Calculated properties

crystal; symmetry; case; method; result; experiment
zinc blende SiGe; -; biaxial ε∥ = -0.5%, (001) plane; PET-OMat-S (machine-learned potential); "energy relative to the unstrained structure 0.565 meV per atom; average in-plane stress (tensile positive) -0.768 GPa"; -
rock salt BaTe; Fm-3m, no. 225; uniaxially strained by +0.75% along [001]; r2SCAN; atomic volume 44.5 A^3/atom; unstrained BaTe (Fm-3m): volume 42.62 Å³/atom (diffraction)
fluorite-type NiSi2; -; -; r2SCAN; ρ(300 K) 11.6 uOhm cm; resistivity 50 μΩ cm (295 K)
FeCsF4; P4/nmm, no. 129; -; r²SCAN linear response; "magnon bandwidth from linear-response theory 49 meV; θCW (linear response) -428 K; magnon velocity from linear response 20.6 km s⁻¹"; FeCsF4 (α): Curie-Weiss temperature -390 K (high-temperature fit)
ZnBe5; P6/mmm, no. 191; -; PET-OMAD-S (machine-learned potential); minimum optical phonon frequency ω_min at the Γ point (imaginary modes negative) -76.63 cm⁻¹; -
antifluorite K2O; -; -; PBE; incompressibility 28 GPa; -
Sb2O3; P2_1/c, no. 14; -; r²SCAN+rVV10; net magnetization 0.00 μB/atom; -
V2H; P-3m1, no. 164; -; r2SCAN; atomic volume 9.7 A^3/atom; -